DFT results

* Hf5CuSb3 (P6_3/mcm, hexagonal): r²SCAN CV at 50 K 87.3 J/(mol K), CV at 100 K 167.4 J/(mol K), CV at 200 K 207.9 J/(mol K), CV at 298 K 216.9 J/(mol K), CV at 600 K 222.3 J/(mol K), CV at 1000 K 224.1 J/(mol K)
* ZnBeTe2 (Cm, monoclinic): r2SCAN+rVV10 CV at 50 K 32.8 J/(mol K), CV at 100 K 58.8 J/(mol K), CV at 200 K 81.2 J/(mol K), CV at 298 K 89.6 J/(mol K), CV at 600 K 96.8 J/(mol K), CV at 1000 K 98.8 J/(mol K)
* ScIn2VO6 (R3, rhombohedral): r2SCAN+U CV at 50 K 24 J/(mol K), CV at 100 K 74 J/(mol K), CV at 200 K 155 J/(mol K), CV at 298 K 196 J/(mol K), CV at 600 K 234 J/(mol K), CV at 1000 K 243 J/(mol K)
* Ag2MgSiS4 (I-4, tetragonal): r²SCAN CV at 50 K 58.4 J/(mol K), CV at 100 K 104.0 J/(mol K), CV at 200 K 155.2 J/(mol K), CV at 298 K 175.2 J/(mol K), CV at 600 K 192.8 J/(mol K), CV at 1000 K 196.8 J/(mol K)
* Bi2O3 (P2_1/c, monoclinic): r²SCAN CV at 50 K 34.0 J/(mol K), CV at 100 K 60.0 J/(mol K), CV at 200 K 91.0 J/(mol K), CV at 298 K 106.0 J/(mol K), CV at 600 K 119.0 J/(mol K), CV at 1000 K 122.5 J/(mol K); vs lab value: Bi2O3 (monoclinic, P21/c): heat capacity 113.5 J/(mol K) (298 K)
* Sr3Al3TaSi2O14 (P321, trigonal): r²SCAN CV at 50 K 64 J/(mol K), CV at 100 K 166 J/(mol K), CV at 200 K 310 J/(mol K), CV at 298 K 398 J/(mol K), CV at 600 K 511 J/(mol K), CV at 1000 K 550 J/(mol K)
* BaZnTiSe4 (P4/nbm): r2SCAN+rVV10 CV at 50 K 71.4 J/(mol K), CV at 100 K 121.1 J/(mol K), CV at 200 K 154.7 J/(mol K), CV at 298 K 164.5 J/(mol K), CV at 600 K 172.2 J/(mol K), CV at 1000 K 173.6 J/(mol K)
* Gd2ReO5 (P4/n, tetragonal): r²SCAN CV at 50 K 32.0 J/(mol K), CV at 100 K 74.4 J/(mol K), CV at 200 K 131.2 J/(mol K), CV at 298 K 159.2 J/(mol K), CV at 600 K 187.2 J/(mol K), CV at 1000 K 195.2 J/(mol K)
* Tl2SeO4 (Pnma, orthorhombic): r²SCAN CV at 50 K 77.0 J/(mol K), CV at 100 K 99.4 J/(mol K), CV at 200 K 125.3 J/(mol K), CV at 298 K 141.4 J/(mol K), CV at 600 K 163.1 J/(mol K), CV at 1000 K 170.1 J/(mol K)
* K2Co3V2O8(OH)2 (C2/m, monoclinic): r2SCAN+U CV at 50 K 55 J/(mol K), CV at 100 K 154 J/(mol K), CV at 200 K 277 J/(mol K), CV at 298 K 340 J/(mol K), CV at 600 K 418 J/(mol K), CV at 1000 K 445 J/(mol K)
* C10H8MnN6O4S2 (P-1, triclinic): r2SCAN+rVV10 CV at 50 K 87 J/(mol K), CV at 100 K 164 J/(mol K), CV at 200 K 273 J/(mol K), CV at 298 K 360 J/(mol K), CV at 600 K 536 J/(mol K), CV at 1000 K 642 J/(mol K)
* diaspore (AlO(OH)) (Pnma): r²SCAN CV at 50 K 1.2 J/(mol K), CV at 100 K 9.2 J/(mol K), CV at 200 K 34.0 J/(mol K), CV at 298 K 52.0 J/(mol K), CV at 600 K 76.4 J/(mol K), CV at 1000 K 87.2 J/(mol K); vs lab value: heat capacity 53.3 J/(mol K) (diaspore, 298 K)
* SrAl2Te4 (P4/nbm, tetragonal): r2SCAN+rVV10 CV at 50 K 78.4 J/(mol K), CV at 100 K 121.1 J/(mol K), CV at 200 K 154.0 J/(mol K), CV at 298 K 164.5 J/(mol K), CV at 600 K 172.2 J/(mol K), CV at 1000 K 173.6 J/(mol K)
* LaCrO4 (I41/amd): r2SCAN+U CV at 50 K 23.4 J/(mol K), CV at 100 K 58.2 J/(mol K), CV at 200 K 95.4 J/(mol K), CV at 298 K 114.6 J/(mol K), CV at 600 K 137.4 J/(mol K), CV at 1000 K 144.6 J/(mol K)
* CuPt-ordered In2AsP (R3m, rhombohedral): r2SCAN+rVV10 CV at 50 K 32.8 J/(mol K), CV at 100 K 60.4 J/(mol K), CV at 200 K 85.2 J/(mol K), CV at 298 K 92.4 J/(mol K), CV at 600 K 98.0 J/(mol K), CV at 1000 K 99.2 J/(mol K)
* LiAuI4 (P21/c): r2SCAN+rVV10 CV at 50 K 82.2 J/(mol K), CV at 100 K 120.6 J/(mol K), CV at 200 K 141.0 J/(mol K), CV at 298 K 145.8 J/(mol K), CV at 600 K 148.8 J/(mol K), CV at 1000 K 149.4 J/(mol K)
* BaAsS3 (P2_1/c, monoclinic): r2SCAN+rVV10 CV at 50 K 40.0 J/(mol K), CV at 100 K 74.5 J/(mol K), CV at 200 K 103.0 J/(mol K), CV at 298 K 113.5 J/(mol K), CV at 600 K 121.5 J/(mol K), CV at 1000 K 123.5 J/(mol K)
* Ag2P2O7 (C2/c): r²SCAN CV at 50 K 44 J/(mol K), CV at 100 K 88 J/(mol K), CV at 200 K 148 J/(mol K), CV at 298 K 186 J/(mol K), CV at 600 K 240 J/(mol K), CV at 1000 K 261 J/(mol K)
* SrGaGeH (P3m1, trigonal): r²SCAN CV at 50 K 27.6 J/(mol K), CV at 100 K 52.8 J/(mol K), CV at 200 K 69.2 J/(mol K), CV at 298 K 76.8 J/(mol K), CV at 600 K 90.0 J/(mol K), CV at 1000 K 95.6 J/(mol K)
* cubic BaSnO3 (Pm-3m): r²SCAN CV at 50 K 20.5 J/(mol K), CV at 100 K 53.0 J/(mol K), CV at 200 K 87.5 J/(mol K), CV at 298 K 103.0 J/(mol K), CV at 600 K 118.0 J/(mol K), CV at 1000 K 122.0 J/(mol K)
* GeOF2 (Pnna): r2SCAN+rVV10 CV at 50 K 20.4 J/(mol K), CV at 100 K 40.8 J/(mol K), CV at 200 K 62.4 J/(mol K), CV at 298 K 74.8 J/(mol K), CV at 600 K 91.2 J/(mol K), CV at 1000 K 96.4 J/(mol K)
* CrSnO2 (P63/mmc): r2SCAN+U CV at 50 K 14.8 J/(mol K), CV at 100 K 33.6 J/(mol K), CV at 200 K 64.0 J/(mol K), CV at 298 K 79.6 J/(mol K), CV at 600 K 94.0 J/(mol K), CV at 1000 K 97.6 J/(mol K)
* frankdicksonite (BaF2): r²SCAN CV at 50 K 18.3 J/(mol K), CV at 100 K 44.1 J/(mol K), CV at 200 K 64.2 J/(mol K), CV at 298 K 69.6 J/(mol K), CV at 600 K 73.5 J/(mol K), CV at 1000 K 74.4 J/(mol K); vs lab value: heat capacity 71.1 J/(mol K) (300.7 K)
* Ba3SrMg4F16 (Cm, monoclinic): r²SCAN CV at 50 K 108 J/(mol K), CV at 100 K 262 J/(mol K), CV at 200 K 444 J/(mol K), CV at 298 K 516 J/(mol K), CV at 600 K 576 J/(mol K), CV at 1000 K 590 J/(mol K)
* KCdCl3 (Pnma, orthorhombic): r2SCAN+rVV10 CV at 50 K 48.5 J/(mol K), CV at 100 K 90.0 J/(mol K), CV at 200 K 114.0 J/(mol K), CV at 298 K 119.5 J/(mol K), CV at 600 K 123.5 J/(mol K), CV at 1000 K 124.0 J/(mol K)
* TaS3 (P2_1/m, monoclinic): r2SCAN+rVV10 CV at 50 K 14.8 J/(mol K), CV at 100 K 42.4 J/(mol K), CV at 200 K 76.0 J/(mol K), CV at 298 K 87.6 J/(mol K), CV at 600 K 96.4 J/(mol K), CV at 1000 K 98.4 J/(mol K)
* Cr2F7 (Imma, orthorhombic): r2SCAN+U CV at 50 K 32.4 J/(mol K), CV at 100 K 78.3 J/(mol K), CV at 200 K 143.1 J/(mol K), CV at 298 K 176.4 J/(mol K), CV at 600 K 209.7 J/(mol K), CV at 1000 K 218.7 J/(mol K)
* Ta2PdSe2S4 (C2/m, monoclinic): r2SCAN+rVV10 CV at 50 K 50.4 J/(mol K), CV at 100 K 115.2 J/(mol K), CV at 200 K 180.9 J/(mol K), CV at 298 K 202.5 J/(mol K), CV at 600 K 218.7 J/(mol K), CV at 1000 K 222.3 J/(mol K)
* tetragonal BaMoO4: r²SCAN CV at 50 K 33.0 J/(mol K), CV at 100 K 66.0 J/(mol K), CV at 200 K 98.4 J/(mol K), CV at 298 K 115.8 J/(mol K), CV at 600 K 137.4 J/(mol K), CV at 1000 K 144.6 J/(mol K); vs lab value: heat capacity 118.4 J/(mol K) (298.15 K, low-temperature calorimetry)
* Sr2FeO3Cl (P4/nmm, tetragonal): r2SCAN+U CV at 50 K 30.8 J/(mol K), CV at 100 K 80.5 J/(mol K), CV at 200 K 130.2 J/(mol K), CV at 298 K 149.8 J/(mol K), CV at 600 K 167.3 J/(mol K), CV at 1000 K 172.2 J/(mol K)
* HoCo3B2 (P6/mmm): r²SCAN CV at 50 K 19.2 J/(mol K), CV at 100 K 55.8 J/(mol K), CV at 200 K 100.2 J/(mol K), CV at 298 K 121.2 J/(mol K), CV at 600 K 141.0 J/(mol K), CV at 1000 K 146.4 J/(mol K)
* L12 MgAg3: r²SCAN CV at 50 K 43.6 J/(mol K), CV at 100 K 75.2 J/(mol K), CV at 200 K 92.0 J/(mol K), CV at 298 K 96.0 J/(mol K), CV at 600 K 98.8 J/(mol K), CV at 1000 K 99.6 J/(mol K)